Computed values

With r2SCAN, we obtain for MgPt2Y2 (Immm) a DOS at the Fermi level (SOC included) of 0.63 per eV per atom and an atomisation energy per atom including spin-orbit effects of 5.11 eV per atom. With r2SCAN+U+rVV10, we obtain for Cl6CsIMn (C2) a ⟨V_Bader⟩(Cs) of 38.1 Å^3, a ⟨V_Bader⟩(Mn) of 9.9 Å^3, a ⟨V_Bader⟩(I) of 33.6 Å^3 and a ⟨V_Bader⟩(Cl) of 31.5 Å^3. With HSEsol, we obtain for reedmergnerite (BNaO8Si3) a cell parameter a of 6.790 Å, a unit-cell parameter b of 7.174 Å, a cell parameter along the c axis of 7.417 Å, an interaxial angle alpha of 115.19 degrees, a β of 100.70 degrees and a lattice angle γ of 107.11 degrees. In experiments on it, a = 7.839, b = 12.373, c = 6.807 Å (triclinic feldspar, B ordered in T1o, single crystal, 300 K, C-1 setting, single-crystal X-ray diffraction, on the paper's own axes). With r2SCAN, we obtain for CuSi2P3 (Cc) a crystal density of 3.30 g/cm³, an energy relative to the most stable decomposition products of -100 meV per atom and a cohesion energy of 4.17 eV per atom. Calculations on CaAu (Cmcm) with r2SCAN yield a median phonon energy weighted by contribution to the resistivity at 77 K of 7.2 meV. Calculations on SbSeY (I4/mmm) with r2SCAN+rVV10 yield a modulus of rigidity (G) of 45.1 GPa, an elastic modulus of 113 GPa, a Poisson's ratio of 0.25, a crystal density of 6.37 g/cm³, an incompressibility K of 75.4 GPa and a universal anisotropy index A^U of 0.61. With r2SCAN, we obtain for CsNb2NdO7 (P4/mmm) a C11 of 242 GPa, a C12 of 14.9 GPa, a C13 of 47.4 GPa, a C33 of 94.2 GPa, a C44 of 26.9 GPa and a C66 of 61.1 GPa. Calculations on CdCl6KLa (P-31c) with HSE06 yield a calculated VBM–CBM gap of 5.8 eV. Calculations on SbTeI (C2/m) with HSE06 + spin-orbit coupling yield a σ/τ at zero doping and T = 600 K of 0.00029 ×10¹⁸ per Ω m s and a σ/τ at zero doping and T = 900 K of 0.015 ×10¹⁸ per Ω m s. With AMSET without the carriers' screening of phonons (r2SCAN's bands fitted to HSE06's, with spin-orbit coupling), we obtain for LaNa6Sb3 (R-3m) (temperature: 900, bands: hse06, carriers: electrons, doping: 19) a thermoelectric power from AMSET for 10¹⁹ electrons/cm³ at 900 K of -494 μV/K, a maximum n-type power factor at 900 K (AMSET) of 14.0 μW/(cm K²), a (S²σ)_max along the best-performing axis (n-type, T = 900 K, AMSET) of 20.3 μW/(cm K²), an n-type power factor anisotropy at 900 K (AMSET, best-axis peak over worst-axis value at the same doping) of 12.0 and a peak dimensionless figure of merit for electron carriers at 900 K with an assumed phonon thermal conductivity κ_ph of 0.86. Calculations on electrons in InGa7N8 (Cm) with r2SCAN + spin-orbit coupling yield a S at carrier concentration 1e+18 cm⁻³ and T = 900 K of -411 μV/K, a S at carrier concentration 1e+19 cm⁻³ and T = 900 K of -221 μV/K and a S at carrier concentration 1e+20 cm⁻³ and T = 900 K of -79 μV/K. With r2SCAN+rVV10, we obtain for melt-quenched amorphous In0.5Zn0.5O1.25 (remark: a learned potential made the glass; this method failed its lab check; its conductivities tend to be low) an Allen-Feldman thermal conductivity at 600 K of 0.892 W/m-K. With r2SCAN, we obtain for Al5SrZn2 (Immm) a formation energy from the elements of -0.2 eV per atom. Calculations on AuGdO3 (Pbcm) with r2SCAN yield a conduction-band density-of-states effective mass of 8.0 mₑ, a N_C (300 K) of 5.7e+20 per cm³, an energy distance to the next-lowest conduction band with the same spin orientation of 0.00 eV, a m_h of 1.8 mₑ, a valence-band density-of-states effective mass of 3.9 mₑ and a N_V (300 K) of 1.9e+20 per cm³. With r2SCAN+rVV10 shifted to the HSE06 gap, we obtain for CaNb2O7Tl2 (C2/m) a refractive index at 589 nm in a direction 37° from the a axis of 2.33, a b-axis refractive index at 589 nm of 2.39 and a n(589 nm) at 26° from c of 2.50. With evGW0@r2SCAN, we obtain for C8H2Cl4O4 (C2/m) (P = 4.5 GPa) a calculated VBM–CBM gap of 5.6 eV.